First-principles data

With r²SCAN+rVV10 shifted to the HSE06 gap, we obtain for monoclinic calcium mercury bromide (Ca₂HgBr₆) (C2/m, No. 12) a photon energy at which the direct absorption coefficient reaches 1 μm⁻¹ of 3.37 eV, a computed energy difference ΔE (absorption onset minus band gap) of 0.32 eV, a photon energy at which the direct absorption coefficient reaches 10 μm⁻¹ of 3.78 eV, a direct absorption coefficient at 589 nm of 0.00 per μm and an ideal PCE at 0.5 μm absorber thickness (direct transitions only) of 1.7 %. With r²SCAN shifted to the HSE06 gap, we obtain for rhombohedral thallium lead osmium oxide (Tl₂PbOsO₆) (R-3, No. 148) a computed energy difference ΔE (absorption onset minus band gap) of 0.36 eV, a photon energy at which the direct absorption coefficient reaches 10 μm⁻¹ of 1.25 eV, a direct absorption coefficient at 589 nm of 52 per μm and an ideal PCE at 0.5 μm absorber thickness (direct transitions only) of 13.7 %. Calculations on tetragonal ruthenium bismuth iodide (RuBi₄I₂) (I4/m, No. 87) (T = 300 K) with r²SCAN+rVV10 yield a median vg (heat carriers, highest-κ direction) of 1.8 km/s and a median relaxation time τ of the heat carriers in the direction of maximum thermal conductivity of 8.3 ps. With DFT-HSE06, we obtain for trigonal strontium palladium platinum oxide (SrPdPtO₆) (P312, No. 149) a maximum absolute site-projected moment within Pt spheres of 0.54 μB and a maximum absolute site-projected moment within O spheres of 0.18 μB. With HISS+SOC, we obtain for monoclinic calcium lead bromide (Ca₂PbBr₆) (C2/m, No. 12) an electron band mass of 1.24 m_0. Calculations on triclinic indium tin oxide (In₄Sn₃O₁₂) (P1, No. 1) with DFT-r2SCAN yield a ferroelectric switching barrier (upper bound) of 92.1 meV per atom, an upper limit on the depth of the polar energy well of 92.1 meV per atom, an upper bound on the theoretical polarization switching field of 55.5 MV/cm and an energy of the nonpolar reference structure relative to the polar phase of 92.1 meV per atom. With DFT-r2SCAN, we obtain for Ruddlesden-Popper Ba₂O₄Sn (I4/mmm, No. 139) a position of the strongest Raman peak of 524 cm-1, an area percentage of the strongest Raman peak of 72, a Raman efficiency of the strongest peak of 160 ×10⁻⁹ per cm per sr, a total Raman scattering efficiency S of 220 ×10⁻⁹ per cm per sr and an average electronic contribution to the dielectric constant of 3.99. Calculations on rhombohedral yttrium manganese selenide (YMn₄Se₈) (R-3m, No. 166) with DFT-r2SCAN yield an Y 4d partial density of states at the Fermi level per eV per Y atom of 0.14, a Mn 3d partial density of states at the Fermi level per eV per Mn atom of 0.31 and a Se 4p partial density of states at the Fermi level per eV per Se atom of 0.38. With EDIP (force field), we obtain for tetragonal CSi (P4₂/mnm, No. 136) (+0.8% biaxial strain parallel to (001)) an atomic volume of 11.4 A^3/atom. As measured, unstrained CSi (R3m) has a volume of 10.36 Å³/atom (diffraction). Calculations on calcite-type BLuO₃ with r²SCAN, from the elastic constants yield a polycrystalline longitudinal sound velocity of 6.07 km/s, a polycrystalline transverse sound velocity of 3.19 km/s and a θD from the elastic constants Cij of 465 K. Calculations on orthorhombic O₅Tb₂Ti with DFT-r2SCAN yield an electron density-of-states effective mass of 5.0 m_0, an effective DOS Nc (T = 300 K) of 2.8e+20 cm⁻³, an energy offset of the second conduction band from the first of 0.00 eV, a mh of 2.2 m_0, a density-of-states mass md* for holes of 6.9 m_0 and an effective density of states at the valence band edge at room temperature of 4.5e+20 cm⁻³. With r²SCAN with HSE06 band edges, we obtain for the V_Al defect in monoclinic scandium aluminum nitride (ScAl₇N₈) (Cm, No. 8) (2a (0.51, 0, 0.01)) (remark: further charges may be stable) a trap level Et − Ev (3-/2-) of 3.00 eV and a trap depth Ec − Et (3-/2-) of 2.35 eV. Calculations on monoclinic barium tungsten fluoride (Ba₂WF₈) (C2/m, No. 12) with r²SCAN+U yield a magnetic moment of 0.18 μ_B/atom. With DFT-r2SCAN, we obtain for cubic nickel cobalt sulfide (Ni₅CoS₈) (F-43m, No. 216) a modulus of rigidity of 49.4 GPa, a Young's modulus (Y) of 126 GPa, a Poisson ratio of 0.27, a theoretical density of 4.77 g/cm³, a bulk modulus B of 92.3 GPa and a universal anisotropic index of 0.02. Calculations on orthorhombic cobalt chromium oxide (CoCrO₄) (Cmcm, No. 63) with r²SCAN+U yield a computed band-gap energy of 1.77 eV. With DFT-r2SCAN, we obtain for Mg2Rh3In (Cmmm) an electronic density of states at the Fermi level N(EF) of 0.38 per eV per atom.